Simulation summary

Within DFT-HSE06, Ba5In2O2 [C2/m, monoclinic] is found to have a computed bandgap of 0.00 eV.
Within DFT-r2SCAN, LaCo2Zn [R-3m, rhombohedral] is found to have a computed bandgap of 0.00 eV.
Y2Ag2Te [Amm2] was studied in DFT-HSE06, where its computed bandgap equals 0.00 eV.
AuAlS2 [P2/c] was studied in DFT-HSE06, where its computed bandgap equals 1.29 eV.
Within HSE06+D3, In3GaTe2Se2 [R3m, rhombohedral] is found to have a computed bandgap of 0.63 eV.
Within DFT-r2SCAN, sodium hexafluorostannate(IV) (Na2SnF6) [P-31m, trigonal] is found to have a computed bandgap of 6.26 eV.
Within DFT-HSE06, LiScAuAl [F-43m] is found to have a computed bandgap of 0.64 eV.
InGa6N5As2 [R3m] was studied in r2SCAN+D3(BJ), where its computed bandgap equals 0.00 eV.
CdBeSSe [Pmn2_1, orthorhombic] was studied in RS-DDH, where its computed bandgap equals 3.23 eV.
Within DFT-HSE06, Rh2ZnSi2 [P4/mbm, tetragonal] is found to have a computed bandgap of 0.00 eV.
Within DFT-r2SCAN, MgCdSi2As4 [I-4] is found to have a computed bandgap of 1.58 eV.
BaTcO3 [P63/mmc] was studied in DFT-HSE06, where its computed bandgap equals 2.95 eV.
WAg2Cu [P4/mmm] was studied in DFT (LDA), where its computed bandgap equals 0.00 eV.
Within DFT-HSE06, Sc2WO6 [P321] is found to have a computed bandgap of 4.55 eV.
SrTaO3 [I4/mcm] (+1% uniaxial strain along [110]) was studied in WC, where its computed bandgap equals 0.00 eV.
Al2AsSb [I-42d, tetragonal] was studied in DFT-HSE06, where its computed bandgap equals 1.85 eV.
Within PBE0, SnPb2SiO8 [P2/m, monoclinic] is found to have a computed bandgap of 2.33 eV.
Within DFT-HSE06, Li2CdSnBr6 [R3, rhombohedral] (-0.75% biaxial strain in the (10-10) plane) is found to have a computed bandgap of 3.31 eV.
Within HSE06+D3(BJ), 3R-MoSSe [R3m, rhombohedral] (-0.75% biaxial strain in the (0001) plane) is found to have a computed bandgap of 1.38 eV. Experimentally, MoSSe (P3m1) has an optical gap of 1.68 eV (film, 1 layer, photoluminescence).
Within PBEsol+SOC, CdLa3O [Pm-3m, cubic] is found to have a computed bandgap of 0.00 eV.
SrDyAl3O7 [Cmm2, orthorhombic] was studied in DFT-HSE06 (remark: 4f levels left out), where its computed bandgap equals 5.91 eV.
Within DFT-r2SCAN, caesium platinide (Cs2Pt) [P6_3/mmc, hexagonal] is found to have a computed bandgap of 2.04 eV.
Ra2BiAt [R-3m, rhombohedral] was studied in r2SCAN+rVV10, where its computed bandgap equals 1.01 eV.
Within DFT-HSE06, KMnBr4 [P-1, triclinic] is found to have a computed bandgap of 1.31 eV.